Computed values

Within r2SCAN+rVV10, monoclinic C8H6Br2CuN2 (C2/m, monoclinic) is found to have a bulk modulus divided by modulus of rigidity of 2.27, a longitudinal sound velocity v_L of 3.58 km/s, a transverse sound velocity of 1.89 km/s, a mean acoustic wave velocity of 2.11 km/s, a θ_D of 278 K and a theoretical minimum κ_L of 0.80 W/(m·K). cubic SnS (P2_13, cubic) was studied in r2SCAN+rVV10, where its volume equals 26.5 Å^3/atom. As measured, SnS (Pnma) has a volume of 24.54 Å³/atom (diffraction). rhombohedral HfNiF6 (R-3, rhombohedral) was studied in r2SCAN+U, where its root mean square atomic displacement (Ni, ∥ c, 298 K) equals 0.080 angstrom, its root-mean-square displacement of nickel perpendicular to the c axis at 298 K equals 0.085 angstrom, its root mean square atomic displacement (Hf, ∥ c, 298 K) equals 0.076 angstrom, its root-mean-square displacement of hafnium perpendicular to the c axis at 298 K equals 0.082 angstrom, its root mean square atomic displacement (F, ∥ c, 298 K) equals 0.124 angstrom and its root-mean-square displacement of fluorine perpendicular to the c axis at 298 K equals 0.121 angstrom. triclinic C7H7Cl2NO2S (P-1, triclinic) was studied in r2SCAN+rVV10, where its EFG V_zz (N) equals -9.90 ×10²¹ V/m², its electric field gradient asymmetry η at the nitrogen nucleus equals 0.35, its magnitude of C_Q(N) equals 4.89 MHz, its highest N NQR frequency equals 4.10 MHz, its EFG V_zz (S) equals 5.16 ×10²¹ V/m² and its electric field gradient asymmetry η at the sulfur nucleus equals 0.36. tetragonal Al4GaP2As3 (100) (I-4m2, tetragonal) (4.0 Å film) was studied in PBEsol, where its surface IP equals 5.61 eV. Within r2SCAN, monoclinic TaBiRa2O6 (C2/m, monoclinic) is found to have an energy above hull (E_hull) of 0.0 meV per atom, a cohesive energy (E_coh) of 5.73 eV/atom, a calculated density of 9.54 g/cm³ and a ΔE_f with SOC of -2.657 eV/atom. rhombohedral IrCdCa2O6 (R-3, rhombohedral) was studied in r2SCAN, where its energy above hull (E_hull) equals 31 meV per atom, its cohesive energy (E_coh) equals 4.85 eV/atom, its calculated density equals 6.20 g/cm³ and its ΔE_f with SOC equals -1.913 eV/atom. Within r2SCAN+SOC, Bi substituting for Si in Co2HfSi2 (I4/mmm) (1 in 10) (remark: doubtful: it includes the strain energy of another functional's geometry) is found to have a substitution energy of 4.32 eV. tetragonal AlHg2CuS4 (I-4, tetragonal) was studied in r2SCAN + spin-orbit coupling (remark: The undoped crystal's own electrons and holes change the coefficient by 10 μV/K or more up to 10¹⁹ per cm³ at 600 K and up to 10²⁰ at 900 K, and the second set's often at heavier doping and lower temperature too. Those values, of which some even have their sign reversed, hang on the gap, and on giving electrons and holes the same relaxation time. r2SCAN usually makes a gap too narrow. HSE06 gives these bands a gap of 1.33 eV), where its Seebeck coefficient at zero doping and T = 300 K equals -665 μV/K, its Seebeck coefficient at zero doping and T = 600 K equals -318 μV/K and its Seebeck coefficient at zero doping and T = 900 K equals -213 μV/K. monoclinic SnHgAg2S3Se (Cm, monoclinic) (-2% uniaxial strain along [010]) was studied in PET-MAD-S 1.6 (machine-learned potential), where its lowest ω_opt(Γ) (< 0 if imaginary) equals 22.23 cm⁻¹. Within BEEF-vdW, orthorhombic GaZn2Pd4Mg (Cmmm, orthorhombic) (remark: doubtful: it includes the strain energy of another functional's geometry) is found to have a formation energy of -0.59 eV/atom. rhombohedral WTaLiO6 (R3, rhombohedral) was studied in r2SCAN+rVV10, where its formation energy equals -2.67 eV/atom. Within r2SCAN, orthorhombic Pd6Y5Ca (Immm, orthorhombic) is found to have a Ca 3d contribution to N(E_F) in states per eV per Ca atom of 0.29, an Y 4d contribution to N(E_F) in states per eV per Y atom of 0.67 and a Pd 4d contribution to N(E_F) in states per eV per Pd atom of 0.14. The (001) surface of Sr2Sn (Pnma) (5.0 Å film) was studied in r2SCAN, where its CBM depth below vacuum equals 1.83 eV. Within r2SCAN, rhombohedral Pt3Y2Ge (R-3m, rhombohedral) is found to have a bulk elastic modulus of 159 GPa. Within HSE06, HfNiGe2 (P4/nmm) is found to have a bulk elastic modulus of 133 GPa. cubic SnFe4Sb12 (Im-3, cubic) was studied in r2SCAN, where its D(E_F) with spin-orbit interaction equals 0.28 per eV per atom. trigonal NbBaSbO6 (P-31c, trigonal) (at 300 K) was studied in r2SCAN, where its median mean free path of heat-carrying phonons equals 15 nm, its median group velocity of heat-carrying phonons equals 2.6 km/s and its median τ_ph (heat carriers) equals 6.4 ps. Within HSE06, CrB-type NiB (+2.25% shear strain between [100] and [010]) is found to have a lowest ω_opt(Γ) (< 0 if imaginary) of 201.4 cm⁻¹. tetragonal In3MnCl5 (I4/mcm, tetragonal) was studied in r2SCAN+U+rVV10, where its m_e* in the ab plane equals 0.52 m₀ and its electron effective mass along c equals 4.8 m₀. Within r2SCAN+rVV10, rhombohedral C (R-3m, rhombohedral) is found to have a frequency-pressure slope of the highest phonon mode of 4.2 cm-1/GPa, a mode Grüneisen parameter γ(ω_max) of 0.10, a min. Grüneisen γ (modes ≥ 50 cm-1) of -0.02 and a bulk modulus of elasticity of 37 GPa. Experimentally, C (diamond, Fd-3m) has a bulk modulus of 443 GPa (298 K). orthorhombic KH3S2 (Cmc2_1, orthorhombic) was studied in r2SCAN+rVV10, where its electron effective mass along a equals 0.61 m₀, its electron effective mass along the b axis equals 1.1 m₀ and its electron effective mass along c equals 1.4 m₀. monoclinic AuPt8Ni2 (C2/m, monoclinic) was studied in r2SCAN, where its EFG V_zz (Ni) equals 4.16 ×10²¹ V/m², its electric field gradient asymmetry η at the nickel nucleus equals 0.48, its magnitude of C_Q(Ni) equals 16.3 MHz and its highest Ni NQR frequency equals 8.47 MHz. tetragonal AlZn7Y2 (P-4m2, tetragonal) was studied in r2SCAN, where its rigidity modulus equals 37.0 GPa, its E equals 97.0 GPa, its Poisson ratio (ν) equals 0.31, its calculated density equals 6.19 g/cm³, its bulk modulus equals 85.8 GPa and its A_U equals 0.87.